First-principles data

With r²SCAN, we obtain for Ca2Zn3In (Fmmm, #69) a cell volume per atom of 22.7 Å³/atom.
With r²SCAN+rVV10 shifted to the HSE06 gap, we obtain for C29H33BNO2P (P1) a refractive index at 589 nm for light polarized at 29° to a of 1.71, a refractive index (589 nm, 42° from c) of 1.79 and a refractive index at 589 nm in a direction 44° from the b axis of 1.85.
With r²SCAN with HSE06 band edges, we obtain for Ta in an interstitial position (Ta_i) in Si2(CN2)N2 (Aea2, #41) (in equilibrium with the host's decomposition products) (remark: further charges may be stable) a formation energy in the -1 charge state with the Fermi level at the valence band maximum of 8.50 eV, a formation energy in the -2 charge state with the Fermi level at the valence band maximum of 13.95 eV and a formation energy in the -3 charge state with the Fermi level at the valence band maximum of 19.33 eV.
With r²SCAN+rVV10, we obtain for Rb2La2USe6 (C2/m) a V_zz(Rb) of -3.54 ×10²¹ V/m², a (V_xx − V_yy)/V_zz at the Rb site of 0.14, a Rb quadrupolar coupling constant C_Q (absolute value) of 11.4 MHz, a highest NQR transition frequency for Rb of 5.73 MHz, a V_zz(La) of 5.74 ×10²¹ V/m² and a (V_xx − V_yy)/V_zz at the La site of 0.05.
Calculations on GaAl2B28 (P1, #1) with r²SCAN yield an elastic stiffness constant C44 of 197 GPa, an elastic stiffness constant C55 of 198 GPa, an elastic stiffness constant C66 of 167 GPa, an elastic stiffness constant C14 of -40.5 GPa, an elastic stiffness constant C15 of -44.0 GPa and an elastic stiffness constant C16 of -16.3 GPa.
Calculations on La2YIn3Te6 (C2/m) with HSE yield a calculated band gap of 0.47 eV.
Calculations on a vertical Mo0.5W0.5S2/ZrS2 heterostructure of monolayers with r²SCAN+rVV10 with HSE06 band edges yield a conduction band discontinuity ΔE_c (positive if higher in Mo0.5W0.5S2) of 0.960 eV.
Calculations on Cu2Au2Ga (C2/c) with r²SCAN yield an occupation n_4p per Ga atom of 2.7 and an occupied Ga 4p band center relative to the Fermi level of -4.37 eV.
Calculations on PdPt2TeS5 (Cm, #8) with LDA yield a calculated band gap of 0.00 eV.
With HSE, we obtain for trigonal cesium antimony chloride (P-3m1, #164) a calculated smallest direct band-gap energy E_g,dir of 2.99 eV, a calculated band-gap energy (incl. SOC) of 2.63 eV and a calculated minimum direct band gap with spin-orbit coupling of 2.80 eV. In experiments on it, the optical gap is 2.86 eV (295 K, UV-vis absorption). In experiments on Cs3Sb2Cl9 (orthorhombic beta phase, Pnma), the optical gap is 2.98 eV (UV-vis diffuse reflectance).
Calculations on a-HfYOx (Hf:Y = 52:48) with r²SCAN+rVV10 (remark: a learned potential made the glass) yield a constant-volume specific heat (harmonic approximation, 100 K) of 0.141 J/g·K, a constant-volume specific heat (harmonic approximation, 150 K) of 0.210 J/g·K, a constant-volume specific heat (harmonic approximation, 200 K) of 0.263 J/g·K, a constant-volume specific heat (harmonic approximation, 250 K) of 0.302 J/g·K, a constant-volume specific heat (harmonic approximation, 300 K) of 0.329 J/g·K and a constant-volume specific heat (harmonic approximation, 400 K) of 0.363 J/g·K.
With HSE06 with spin–orbit coupling, we obtain for hole transport in La5O2NS4 (C2/m, #12) a thermopower at 600 K for a doping level of 1e+18 cm⁻³ of 644 uV/K, a thermopower at 600 K for a doping level of 1e+19 cm⁻³ of 446 uV/K, a thermopower at 600 K for a doping level of 1e+20 cm⁻³ of 244 uV/K and a thermopower at 600 K for a doping level of 1e+21 cm⁻³ of 18 uV/K.
With HSE, we obtain for the O vacancy (V_O) in a-NbO (atomic ratio Nb:O = 28.6:71.4) (remark: this method failed its lab check; a learned potential made the glass) a CTL standard deviation across sites, (+2/+1), relative to E_VBM of 0.15 eV.
With r²SCAN with the gap of HSE06, with independent particles, we obtain for Ca2FeIrO6 (P21/c) a film extinction coefficient at 365 nm of 1.02 and a film n at 365 nm of 2.32.
With r²SCAN+DMFT at 600 K with a fixed double counting, we obtain for ZrNb3Fe8 (P-3m1, #164) a proportion of states on the magnetic ions at the poorer edge of the DMFT band gap, defined as 0 if the gap is absent or set by a broad band of 0.00 %.
With HSE, we obtain for CH7CuN9 (C2/c, #15) a calculated band gap of 3.20 eV.
With r²SCAN+rVV10, we obtain for In2Se3 (indium(III) selenide) (R-3, #148) a shear modulus of elasticity of 20.8 GPa, an E of 54.7 GPa, a Poisson's ratio ν of 0.31, a mass density of 5.95 g/cm³, an incompressibility K of 48.4 GPa and an A^U of 0.61. In experiments on In2Se3 (beta' (monoclinic, layered), C2/m), the bulk modulus is 41.7 GPa (powder, synchrotron XRD in diamond anvil cell). In experiments on In2Se3 (α), the density is 5.77 g/cm³ (X-ray density).
With r²SCAN, we obtain for Ag2CuPtO4 (P2/m, #10) a magnetic moment of 0.00 Bohr magnetons per atom.
Calculations on a neutral Pb vacancy in CsPb2BiSe2S2 (R-3m) (Pb-rich) with r²SCAN+rVV10 yield a defect formation enthalpy ΔH_f of 3.24 eV.
Calculations on SrIrCu2 (R-3m, #166) with r²SCAN yield a ⟨ε_2^inter⟩ (800–2500 nm) of 21.
With rev-vdW-DF2, we obtain for an Ag dopant on a Mn site (Ag_Mn) in stannite-type CuMn2InSe4 (on 1 of 8 sublattice sites) a calculated widest gap in the density of states around E_F of 0.373 eV and a calculated energy gap between occupied and unoccupied states of 0.000 eV.
With r²SCAN, we obtain for YCu6Si2 (P4/mmm) an elastic stiffness constant C11 of 233 GPa, an elastic stiffness constant C12 of 47.4 GPa, an elastic stiffness constant C13 of 118 GPa, an elastic stiffness constant C33 of 199 GPa, an elastic stiffness constant C44 of 87.7 GPa and an elastic stiffness constant C66 of 36.0 GPa.
Calculations on a (150)-oriented Be5Sb2Te4 surface (C2221, #20) with r²SCAN+rVV10 yield a VBM depth below vacuum of 5.24 eV.
With r²SCAN, we obtain for CaZn2GaAl (I-4m2) an optical absorption per unit volume of a small spherical particle in water between 400 and 700 nm of 13 μm²/μm³ and an optical absorption per unit volume of a small spherical particle in water between 700 and 1350 nm of 7.3 μm²/μm³.